Simulation summary

* C₂₇FeSi₂₆ (F4̄3m): r2SCAN meta-GGA average volume per atom 10 Å^3/atom
* Cl₈Hg₂KRh (P1̄): r2SCAN+rVV10 average volume per atom 25 Å^3/atom
* CGe₃Si₆ (R3m): r2SCAN meta-GGA average volume per atom 19 Å^3/atom
* GeSiTi (Cmcm): r2SCAN meta-GGA average volume per atom 15 Å^3/atom
* HfPt₂Se₄Te₂ (Cm): rev-vdW-DF2 average volume per atom 24 Å^3/atom
* α-B₂CaH₈ (Fddd): r2SCAN meta-GGA average volume per atom 9 Å^3/atom
* GaGeO₃ (P3̄1m): DFT-LDA average volume per atom 12 Å^3/atom
* PbSiSn₂ (I4̄2d): r2SCAN meta-GGA average volume per atom 32 Å^3/atom
* As₃Ga₇Sb₄ (R3): r2SCAN meta-GGA average volume per atom 26 Å^3/atom
* Al₄Ir₃Pt (P2/m): DFT (PBEsol) average volume per atom 14 Å^3/atom
* Li₃NbO₄ (Imm2): DFT (PBEsol) average volume per atom 19 Å^3/atom [observed: Li3NbO4 (C2/m): volume = 9.48 Å³/atom (300 K, diffraction)]
* FeHfSi (Pnma), spin polarization neglected: r2SCAN meta-GGA average volume per atom 14 Å^3/atom